PtGeS (Pca2$_{1}$) | HSE06 | calculated band gap 1.4 eV
GaBeCo$_{4}$Si$_{2}$ (P4/mmm) | r²SCAN | volume 10 Å³/atom
Si: silicon with 2 C and 2 O added, structure 2c71a6 | PBEsol | energy from the start 0.11 eV
Ti$_{3}$Fe$_{2}$Mn$_{3}$O$_{12}$ (P1) | r²SCAN+U | density 4.75 g/cm³
Tb3Ta2B10 (C2/m), no spin | GGA-PBE | bulk modulus 216 GPa
HfH$_{2}$ (I4/mmm), in the TiH$_{2}$ lattice | GGA-PBEsol | lowest optical phonon at the zone centre (negative if imaginary) 1436 cm⁻¹
(001) MnP-type ZrTe surface, 10.5-Å-thick slab | PET-OMat-S (machine-learned potential) | surface energy 0.9 J/m2
HfTiC (R3m) | GGA-PBEsol | elastic constant C13 72.64 GPa | elastic constant C33 231.1 GPa | elastic constant C44 58.18 GPa | Drude plasma energy (mean over directions) 3.741 eV | Drude plasma energy (in the basal plane) 4.015 eV | Drude plasma energy (along c) 3.124 eV
VCrLa$_{2}$O$_{6}$ (C2/m) | r²SCAN+U | formation energy -3.2 eV/atom
Al$_{3}$BN$_{2}$P$_{2}$ (P-4m2), under uniaxial strain of +2.4% in the [001] direction, other dimensions fixed | LDA | energy relative to the unstrained cell 4.882 meV/atom | uniaxial stress, positive in tension 5.248 GPa
body-centered cubic Na | LDA | volume 33 Å³/atom [measured: volume 37.98 Å³/atom (78 K, diffraction)]
SrKSb (P4/nmm) | GGA-PBE | density 3.08 g/cm³ | energy above competing phases -4 meV/atom | cohesive energy 2.49 eV/atom